First-principles data

Formula; Space group; System; Method; Remark; Calculated E_gap [eV]; lab value
LuHf2Rh2Sb3; Imm2; -; hybrid DFT (HSE06); -; 0.08; -
w-aluminium nitride; -; under an applied pressure of 6 GPa; HSE06+D3(BJ); -; 5.80; AlN (2H, P63mc) at ambient pressure: band gap 6.2 eV (direct)
NaZnGe; P4/nmm; -; DFT (r2SCAN); -; 0.00; -
alpha-GeTe; R3m; -; HSE06@PBE; -; 0.61; optical gap 0.5 eV
Si2(NH3)O4; R3; -; hybrid DFT (HSE06); -; 6.59; -
trigonal RbTl₂Bi₃Te₆; P3̄m1, #164; -; hybrid DFT (HSE06); -; 0.86; -
orthorhombic NaZnP; Pnma, #62; -; hybrid DFT (HSE06); -; 1.99; -
KSbS2; C2/c; -; DD-r2SCANH with spin-orbit coupling; -; 2.76; band gap 1.67 eV (polycrystal, 300 K, database entry flagged as not calculated)
tetragonal GeSi₃; P4̄m2, #115; -; hybrid DFT (HSE06); -; 0.94; -
RbLuSnO4; Pnma; -; DFT (r2SCAN); -; 2.57; -
tetragonal PbBrCl (lead bromide chloride); P4/nmm, #129; -; PBE0@PBE; -; 4.13; -
orthorhombic Sr₂CaPbO₄; Fmm2, #42; -; hybrid DFT (HSE06); -; 3.34; -
tetragonal LaYMn₆Si₅; I4mm, #107; -; DFT (r2SCAN); -; 0.00; -
zinc-blende AlP; F-43m; +0.75% shear strain between [001] and [110]; hybrid DFT (HSE06); -; 2.28; unstrained AlP (zincblende, F-43m): band gap 2.41 eV (300 K, indirect)
tetragonal YNi₂Si₂; I4/mmm, #139; -; DFT (LDA); -; 0.00; -
trigonal PbSi₃; P3̄m1, #164; cell parameters taken from SnSi₃; DFT-PBEsol; -; 0.00; -
hexagonal ReCo₂Pd₂; P6₃/mmc, #194; -; DFT (r2SCAN); -; 0.00; -
orthorhombic AgAu₂; Cmcm, #63; cell parameters taken from PdAu₂; revTPSS; -; 0.00; -
hexagonal ScAl₄B; P6/mmm, #191; -; DFT (r2SCAN); -; 0.00; -
Li3Mn3GeAs2; P-62m; -; DFT (r2SCAN); -; 0.00; -
hexagonal RaHfS₃; P6₃/mmc, #194; -; hybrid DFT (HSE06); -; 1.08; -
M'-holmium orthotantalate; -; -; DFT-PBE; 4f levels left out; 4.09; -
cubic Ag₆ZnGa; Fm3̄m, #225; -; DFT (r2SCAN); -; 0.00; -
tetragonal SrPd₂Ga₂; I4/mmm, #139; -; DFT (r2SCAN); -; 0.00; -
B2 PdBe; Pm3̄m, #221; -; DFT-PBEsol; -; 0.00; -
tetragonal AlNiBN; P4/nmm, #129; -; HSEsol; -; 0.00; -
Mg6SbPN2; I4/mmm; -; DD-r2SCANH with spin-orbit coupling; -; 1.83; -
rhombohedral SrGa₂O₄ (strontium gallate); R3̄m, #166; -; hybrid DFT (HSE06); -; 3.54; SrGa2O4 (phase not stated): optical gap 4.7 eV (optical absorption)
orthorhombic Ca₂CdF₆; Immm, #71; -; DD-r2SCANH with spin-orbit coupling; -; 10.35; -
monoclinic K₃Au₃Bi₂; C2/m, #12; -; hybrid DFT (HSE06); -; 1.22; -
monoclinic ZrSe₂S; P2₁/m, #11; -; hybrid DFT (HSE06); -; 1.45; -
rhombohedral CsBrO₃ (caesium bromate); R3m, #160; -; r2SCAN0; -; 6.85; -